Computed values

Q: What does HISS give for a freestanding sheet of InGaSTe?
A: The computed width of the largest electronic gap close to EF is 1.152 eV and the computed gap between the highest occupied and lowest unoccupied levels is 1.152 eV.

Q: What does HSE06 give for Cu substituting for Ag in SrAg2GeS4 (space group I222) (1 in 8)?
A: The computed width of the largest electronic gap close to EF is 1.486 eV and the computed gap between the highest occupied and lowest unoccupied levels is 1.486 eV.
Experiment gives undoped SrAg2GeS4 (tetragonal) a band gap of 1.73 eV.

Task: estimate the HSE06 result for GaAl3B4CN7 (space group P1) (far pair) (remark: doubtful: the cells may differ in a second way, such as a distortion that only some of them made, so their differences needn't come from the stated change).
Answer: computed width of the largest electronic gap close to EF 2.387 eV and computed gap between the highest occupied and lowest unoccupied levels 0.000 eV

Q: What does PBEsol+D3(BJ) give for Lu substituting for In (site 1 of 2) in γ-InSe (space group R3m) (1 in 14)?
A: The computed width of the largest electronic gap close to EF is 0.459 eV and the computed gap between the highest occupied and lowest unoccupied levels is 0.459 eV.
In experiments on undoped InSe (layered bulk crystal, polytype not specified, R3m), the band gap is 1.35 eV (optical transmission).